[r²SCAN+rVV10 shifted to the HSE06 gap] BaSrZnSe3 (space group Pnma, #62): calculated absorption onset relative to the band gap = 0.05 eV, direct absorption onset at α = 10 μm⁻¹ = 3.49 eV, direct absorption coefficient at 589 nm = 0.00 per μm, ideal PCE at 0.5 μm absorber thickness (direct transitions only) = 7.6 %
[HSE06] La2PtPd, slab model of the (11-20) surface, t_film ≈ 8 Å, surface ∥ parent {110}_cubic (remark: doubtful: this k-mesh is coarse for a metal): WF = 3.20 eV
[PBEsol] Bi2SO5 (space group P1, #1), at a pressure of 5 GPa: volume = 13.0 Å3/atom
[HSE06 + SOC] palladium(II) bromide (space group C2/c, #15), conduction-band electrons: maximum PF/τ at 300 K with a Seebeck coefficient of at least 100 μV/K in magnitude = 10 ×10¹⁰ W/(m K² s)
[r2SCAN] pyrochlore cadmium pyrotantalate: electron density-of-states effective mass = 0.35 mₑ, Nc at 300 K = 5.1e+18 per cm³, CB1–CB2 separation = 1.54 eV, effective mass of a hole (m*h) = 2.1 mₑ, hole density-of-states effective mass = 14 mₑ, hole effective density of states (Nv) at 300 K = 1.3e+21 per cm³
[r²SCAN+U] Sr2FeF7 (space group P2_1/c, #14), calculated at 300 K: lattice thermal conductivity (κl) along [100] = 1.7 W/(m K), κL along b = 1.6 W/(m K), κL along c = 1.7 W/(m K)
[MACE-MPA-0+D3(BJ) (machine-learned potential)] ScAl6GaN8 (space group P3m1, #156), +3.6% uniaxial strain parallel to [0001]: volume = 11.2 Å3/atom
[r2SCAN] LaNiPdSnSb (space group P4/nmm, #129), Mössbauer hyperfine parameters of 119Sn: Sn Mössbauer shift δ (w.r.t. CaSnO3 or SnO2) = 1.78 mm/s, quadrupole splitting (QS) at the Sn site = 1.24 mm/s, zz component of the Sn electric-field-gradient tensor in its principal axis system = -14.9 ×10²¹ V/m², Sn quadrupolar asymmetry parameter ηQ = 0.00
[r2SCAN] Ag2BiF6 (space group C2/m): Bader volume averaged over Ag sites = 19.3 Å³, Bader volume averaged over Bi sites = 16.8 Å³, Bader volume averaged over F sites = 14.7 Å³
[PBEsol] Co5Cu2Ag7 (space group P4/mmm): density of states within about 0.4 eV of the Fermi energy = 1.011 states/eV per atom, near-EF spin polarization = -72.41 %, maximum local spin moment = 1.761 μB
[r2SCAN] Ni3InAl2 (space group P4/mmm, #123): volume = 12.9 Å3/atom
[PET-OMat-S (machine-learned potential)] HfSc5Ru8In2 (space group P2/m, #10): bulk modulus B0 = 151 GPa
[r²SCAN+U] trigonal Fe3B7O13I boracite: volume = 9.6 Å3/atom; vs observed: Fe3B7O13I (F-43c): volume 9.52 Å³/atom (diffraction)
[r2SCAN] Ti8C4ON3 (space group R-3m): interband part of Im ε(ω) at a photon energy of 0.5 eV = 39, interband part of Im ε(ω) at a photon energy of 0.75 eV = 15, interband part of Im ε(ω) at a photon energy of 1 eV = 17, interband part of Im ε(ω) at a photon energy of 1.25 eV = 12, interband part of Im ε(ω) at a photon energy of 1.5 eV = 7.9, interband part of Im ε(ω) at a photon energy of 2 eV = 5.8
[r²SCAN+U] TlCeCdBr6 (space group P-31c, #163): absolute value of the nuclear quadrupole coupling constant of bromine = 93.7 MHz, highest Br NQR frequency = 52.1 MHz
[r2SCAN] ZrGe (space group Pnma): calculated band-gap energy = 0.00 eV; vs observed: band gap 0 eV (metallic, no gap)